- NbMnAs (P-62m): DFT (PBEsol) (remark: not the ground state; doubtful: the cell's symmetry or starting geometry may have kept it from a lower structure; without LO-TO splitting) maximum zone-center phonon frequency (no LO-TO splitting) 299 cm⁻¹
- Cs2KAuF6 (Fm-3m), on the lattice of Cs2KCuF6: MACE-MPA-0 (machine-learned potential) (remark: without LO-TO splitting) maximum zone-center phonon frequency (no LO-TO splitting) 512 cm⁻¹
- CaThI6 (C2/m): rVV10 (remark: without LO-TO splitting) maximum zone-center phonon frequency (no LO-TO splitting) 190 cm⁻¹
- BaRu3O9 (P2_1/m): DFT (r2SCAN) (remark: has imaginary modes; without LO-TO splitting) maximum zone-center phonon frequency (no LO-TO splitting) 723 cm⁻¹
- delta-SrSiO3: DFT (r2SCAN) (remark: without LO-TO splitting) maximum zone-center phonon frequency (no LO-TO splitting) 1036 cm⁻¹
- Ca5SnTe6 (C2/m): r2SCAN+rVV10 (remark: without LO-TO splitting) maximum zone-center phonon frequency (no LO-TO splitting) 211 cm⁻¹
- CsSbCl6 (R-3), -2.4% biaxial strain in the (0001) plane: DFT (r2SCAN) (remark: without LO-TO splitting) maximum zone-center phonon frequency (no LO-TO splitting) 327 cm⁻¹
- corundum-type Mg4Ta2O9: PBEsol, harmonic, on the crystal relaxed again in that (remark: without LO-TO splitting) maximum zone-center phonon frequency (no LO-TO splitting) 801 cm⁻¹ [measured: highest zone-centre phonon 823 cm⁻¹ (powder, 84 K, Raman scattering)]